Simulation summary

Task: estimate the HSE06 hybrid DFT result for rock-salt potassium fluoride.
Answer: calculated least direct gap 8.26 eV
Experimentally, it has a band gap of 10.8 eV.

Task: estimate the GW (G0W0@r²SCAN) result for Ca3 F2 Sn1 [Cmcm, #63].
Answer: calculated least direct gap 1.75 eV, quasiparticle weight at valence top 0.74, quasiparticle weight at conduction bottom 0.74, calculated band gap with spin-orbit coupling 1.73 eV and calculated least direct gap with spin-orbit coupling 1.73 eV

Task: estimate the HSE06 hybrid DFT result for Bi2 F11 Fe1 [Ibam, #72].
Answer: calculated least direct gap 0.28 eV

Task: estimate the HSE06 hybrid DFT result for Gd2 O8 P1 V1 [I-4m2, #119].
Answer: calculated least direct gap 4.64 eV

Q: What does HSE06 hybrid DFT give for Ce1 Cs1 F1 S2 [P2_1/m, #11]?
A: The calculated least direct gap is 2.59 eV and the calculated band gap with spin-orbit coupling is 2.32 eV.

Q: What does HSE06 hybrid DFT give for Al1 Ba2 Bi1 O6 [R-3m, #166]?
A: The calculated least direct gap is 2.35 eV, the calculated band gap with spin-orbit coupling is 2.39 eV and the calculated least direct gap with spin-orbit coupling is 2.39 eV.

Q: What does HSE06 hybrid DFT give for Ba1 Br4 Li2 [I-42d, #122]?
A: The calculated least direct gap is 5.77 eV, the calculated band gap with spin-orbit coupling is 5.64 eV and the calculated least direct gap with spin-orbit coupling is 5.64 eV.

Q: What does HSE06 hybrid DFT give for weberite-type Y3TaO7 [C222_1, #20]?
A: The calculated least direct gap is 5.43 eV and the calculated band gap with spin-orbit coupling is 5.13 eV.

Task: estimate the HSE06 hybrid DFT result for Cs2PaS3 [Cmcm].
Answer: calculated least direct gap 1.89 eV

Q: What does HSE06 hybrid DFT give for Zn4Se3S [R3m]?
A: The calculated least direct gap is 2.48 eV and the calculated band gap with spin-orbit coupling is 2.34 eV.

Task: estimate the HSE06 hybrid DFT result for Br13 Cd3 Cs7 [I4/mcm, #140].
Answer: calculated least direct gap 4.24 eV and calculated band gap with spin-orbit coupling 4.17 eV

Task: estimate the HSE06 hybrid DFT result for Cd1 F6 Mo1 [R-3, #148].
Answer: calculated least direct gap 2.30 eV

Q: What does HSEsol give for I4 S1 Tl6 [P4/mnc, #128]?
A: The calculated least direct gap is 1.93 eV.
Experimentally, it has a band gap of 2.04 eV (direct).

Task: estimate the HSE06 hybrid DFT result for Cl6 Cs1 La1 Mn1 [P312, #149].
Answer: calculated least direct gap 5.33 eV

Q: What does HSE06 hybrid DFT give for Ag1 Ba1 Cl6 Cu2 [P-1, #2]?
A: The calculated least direct gap is 0.20 eV.

Task: estimate the r²SCAN+rVV10 result for C2H2N8O3Pb [C2/c, #15].
Answer: calculated least direct gap 3.35 eV and calculated band gap with spin-orbit coupling 3.26 eV

Q: What does HSE06 hybrid DFT give for double perovskite cesium sodium iron chloride?
A: The calculated least direct gap is 3.11 eV.
In experiments on it, the band gap is 2.48 eV (cubic ordered double perovskite, single crystal, 90 K, optical absorption).

Task: estimate the HSE06 hybrid DFT result for Ga1 Rb3 Se3 [C2/m, #12].
Answer: calculated least direct gap 3.14 eV and calculated band gap with spin-orbit coupling 3.04 eV

Q: What does HSE06 hybrid DFT give for lithium hexafluorotitanate (Li2TiF6) [P4_2/mnm, #136]?
A: The calculated least direct gap is 6.90 eV, the density is 3.01 g/cm³ and the energy above competing phases is -33 meV/atom.

Task: estimate the HSE06 hybrid DFT result for C5H6BrNO4S [P2_1/c, #14].
Answer: calculated least direct gap 4.32 eV and calculated band gap with spin-orbit coupling 4.30 eV

Task: estimate the HSE06 hybrid DFT result for thallium(I) orthovanadate (Tl3VO4) [Imm2, #44].
Answer: calculated least direct gap 3.43 eV and calculated band gap with spin-orbit coupling 3.01 eV

Task: estimate the r²SCAN+U result for ZnInVF6 [C2].
Answer: calculated least direct gap 1.66 eV

Task: estimate the HSE06 hybrid DFT result for CsBH4 [P42/nmc].
Answer: calculated least direct gap 6.93 eV and calculated band gap with spin-orbit coupling 6.92 eV

Q: What does r²SCAN+rVV10 give for Cd2SeS [Pna21]?
A: The calculated least direct gap is 1.34 eV.